First-principles data

Task: estimate the PBEsol result for Cd<sub>2</sub>SeS (space group Cm, No. 8).
Answer: shear modulus (Hill average) 15.82 GPa, Young's modulus (Hill average) 43.40 GPa, highest zone-centre vibration of the computed cell 275.1 cm⁻¹, energy of mixing from CdSe and CdS in the P63mc structure 6.147 meV/atom, Poisson's ratio (Hill average) 0.372 and longitudinal speed of sound in a polycrystal 3.837 km/s

Q: What does r2SCAN give for V<sub>2</sub>IrB<sub>2</sub> (space group Immm, No. 71)?
A: The theoretical band gap is 0.00 eV.

Q: What does PET-OMAD-S (machine-learned potential) give for PbFCl-type PbFI?
A: The lowest optical phonon at the zone centre (negative if imaginary) is 38.19 cm⁻¹.

Q: What does HSE06 give for K2AgCuF6 (space group R3)?
A: The theoretical least direct gap is 2.39 eV.

Q: What does PBEsol give for Mo<sub>3</sub>Ag (space group Pm-3m, No. 221)?
A: The elastic constant C44 is 164.4 GPa, the Drude plasma energy (mean over directions) is 6.792 eV, the resistivity times mean free path, ρλ (mean over directions) is 7.378 10⁻¹⁶ Ω m², the Poisson's ratio (Hill average) is 0.324, the longitudinal speed of sound in a polycrystal is 5.927 km/s and the transverse speed of sound in a polycrystal is 3.026 km/s.

Task: estimate the HSE06 result for potassium tetraperoxotantalate(V) (space group I-42m, No. 121).
Answer: theoretical least direct gap 5.67 eV and theoretical band gap with spin-orbit coupling 5.51 eV

Q: What does r2SCAN give for KTa(PO<sub>4</sub>)<sub>2</sub> (space group C2/m, No. 12)?
A: The volume is 15.4 Å³/atom.

Q: What does r2SCAN+U give for CrVO3 (space group R32)?
A: The density is 5.04 g/cm³ and the energy above competing phases is 9 meV/atom.

Q: What does HSE06 give for MgHgS<sub>2</sub> (space group P-4m2, No. 115) (ε<sub>biax</sub> = +2% in the (001) plane, all other strains zero)?
A: The theoretical smallest direct gap is 1.987 eV.

Q: What does r2SCAN give for Sb<sub>2</sub>Se<sub>2</sub>S (space group R-3m, No. 166)?
A: The density is 5.29 g/cm³, the energy above competing phases is 31 meV/atom and the cohesive energy is 2.88 eV/atom.

Task: estimate the PBEsol result for YRu<sub>2</sub>P<sub>2</sub> (space group I4/mmm, No. 139).
Answer: density 7.687 g/cm³, mean distance to the nearest neighbour 2.479 Å, lattice constant a 4.009 Å, lattice constant c 9.490 Å and mean distance from the P site to its 5 nearest neighbours 2.338 Å

Task: estimate the r2SCAN result for half-Heusler ScAuSn (space group F-43m) (temperature: 300, carriers: electrons, doping: 19).
Answer: mobility of electrons at 300 K by AMSET along the second-best axis 661 cm²/(V s), electrons' deformation potential 1.1 eV, electronic permittivity, as AMSET was given it 18.2, static permittivity, as AMSET was given it 19.9 and polar phonon's effective energy 23 meV

Task: estimate the PBEsol, quasi-harmonic to first order result for chalcopyrite CuBS<sub>2</sub>.
Answer: mean linear thermal expansion at 300 K by PBEsol 7.5 10⁻⁶/K, mean linear thermal expansion from 300 to 1000 K by PBEsol 9.1 10⁻⁶/K, mean Grüneisen parameter at 300 K by PBEsol 1.20 and thermal pressure coefficient at 300 K by PBEsol 2.80 MPa/K

Q: What does PBEsol give for Al<sub>3</sub>BAs<sub>4</sub> (space group P-43m, No. 215)?
A: The volume is 20.4 Å³/atom.

Q: What does PBEsol give for TiNbB2Cl2 (space group P3m1) (wavelength: 633, thickness: 10)?
A: The chroma C* is 12, the share of sunlight that a flat surface absorbs is 52 %, the transmittance of daylight through a film 10 nm thick is 46 %, the width of the hyperbolic range of photon energy is 0.28 eV and the contrast of the reflectance between polarisations at 633 nm is 2 points.

Task: estimate the perturbation theory for the dielectric response (r2SCAN) result for Be<sub>4</sub>AlAsSe<sub>4</sub> (space group I-4, No. 82).
Answer: electronic permittivity behind the polarons 6.27

As measured, unstrained LiCl (Fm-3m) has a volume of 17.00 Å³/atom (diffraction).
Task: estimate the PBEsol result for rock-salt lithium chloride (ε<sub>biax</sub> = +3% in the (110) plane).
Answer: volume 16.9 Å³/atom

Task: estimate the r2SCAN result for CsNa<sub>5</sub>As<sub>2</sub> (space group P3m1, No. 156).
Answer: density 2.70 g/cm³, energy above competing phases 32 meV/atom and cohesive energy 1.97 eV/atom

Task: estimate the PBEsol result for La4AsP3 (space group Pm-3m).
Answer: energy of formation -1.55 eV/atom

Task: estimate the PBE result for N<sub>C</sub> (site 2 of 6) in HfSi<sub>5</sub>C<sub>6</sub> (space group Pm, No. 6) (site fraction 1/12).
Answer: theoretical widest gap near the Fermi level 0.991 eV and theoretical gap between filled and empty levels 0.000 eV

Task: estimate the r2SCAN result for ScSn<sub>2</sub> (space group I4<sub>1</sub>/amd, No. 141).
Answer: share of sunlight that a flat surface absorbs 35 %, plasmonic quality −ε1/ε2 at 250 nm 0.66, reflectance at 250 nm 59 % and transmittance of daylight through a film 10 nm thick 21 %

Task: estimate the an optimally tuned hybrid (PBE-based, with a spin-orbit correction) result for KLiZnTe<sub>2</sub> (space group I-4m2, No. 119).
Answer: theoretical excess of the least direct gap over the band gap, by the optimally tuned hybrid 0.09 eV

Q: What does r2SCAN+D4 give for P<sub>2</sub>S<sub>2</sub>I<sub>4</sub> (space group C2/m, No. 12)?
A: The theoretical least direct gap is 1.77 eV.

Q: What does anisotropic Eliashberg theory in PBEsol give for YIr<sub>4</sub>Cd (space group F-43m, No. 216)?
A: The superconducting temperature by anisotropic Eliashberg theory is 14.1 K.

As measured, V (Im-3m) has a plasma energy of 5.29 eV (from infrared Drude fit, optical).
Task: estimate the PBE result for vanadium metal (space group Im-3m, No. 229).
Answer: density of states within about 0.2 eV of the Fermi level 1.798 states/eV per atom, mean Fermi velocity 3.897 10⁵ m/s, Drude plasma energy (mean over directions) 8.064 eV and resistivity times mean free path, ρλ (mean over directions) 3.495 10⁻¹⁶ Ω m²

Q: What does r2SCAN+rVV10 give for Lu<sub>3</sub>Cu<sub>4</sub>Si<sub>4</sub> (space group Immm, No. 71)?
A: The volume is 15.7 Å³/atom.

Measurements on unstrained Al (Fm-3m) find a band gap of 0 eV (a metal, no gap).
Task: estimate the RPBE result for α-aluminium (-0.5% uniaxial deformation along [110]).
Answer: theoretical band gap 0.00 eV

Q: What does r2SCAN give for Li<sub>3</sub>CaC<sub>2</sub> (space group P-1, No. 2)?
A: The highest vibration at Γ, without the longitudinal shift is 1632 cm⁻¹, the lowest optical vibration is 102 cm⁻¹ and the root-mean-square frequency of the vibrations is 486 cm⁻¹.

Experiment gives Sn2P2O7 (P-1) a volume of 15.01 Å³/atom (93 K, diffraction).
Task: estimate the r2SCAN result for β-ditin pyrophosphate (space group P-1, No. 2).
Answer: volume 15.7 Å³/atom

In the lab, LiI (Fm-3m) shows a volume of 27.00 Å³/atom (diffraction).
Task: estimate the PBE result for LiI (space group Fm-3m).
Answer: volume 27.3 Å³/atom

Q: What does PBE give for CoNiSnSi (space group P4mm, No. 99)?
A: The mean Fermi velocity is 3.174 10⁵ m/s.

Experimentally, unstrained SrTiO3 (perovskite, Pm-3m) has an electronic permittivity of 5.2.
Task: estimate the PBEsol result for cubic strontium titanium trioxide (space group Pm-3m, No. 221) (ε<sub>biax</sub> = +0.75% in the (111) plane).
Answer: lowest optical phonon at the zone centre (negative if imaginary) -97.67 cm⁻¹ and mean electronic relative permittivity 6.379